Simulation summary

According to DFT-r2SCAN, Sb2O5 (antimony(V) oxide) in Cmmm, #65 has an E_above_hull of 90 meV/atom, a cohesive energy of 4.08 eV atom⁻¹, a mass per unit volume of 5.67 g cm⁻³ and a formation energy with SOC of -1.313 eV atom⁻¹. When Sb2O5 (C2/c) is measured, the cohesive energy is 4.2 eV per atom, the density is 6.7 g/cm³ and the formation enthalpy is -971.9 kJ/mol (298 K, Barin thermochemical tables).
According to r²SCAN+rVV10, AsS2 in P-1, #2 has an E_above_hull of 78 meV/atom, a cohesive energy of 3.14 eV atom⁻¹ and a mass per unit volume of 3.18 g cm⁻³.
At the r²SCAN+rVV10 level, Rb2SiTe2Se in C2/m shows an E_above_hull of 4 meV/atom, a cohesive energy of 3.28 eV atom⁻¹, a mass per unit volume of 3.89 g cm⁻³ and a formation energy with SOC of -0.908 eV atom⁻¹.
According to DFT-r2SCAN, CsNbB2O6 in Pmn21 has an E_above_hull of 0.0 meV/atom, a cohesive energy of 6.37 eV atom⁻¹ and a mass per unit volume of 3.86 g cm⁻³.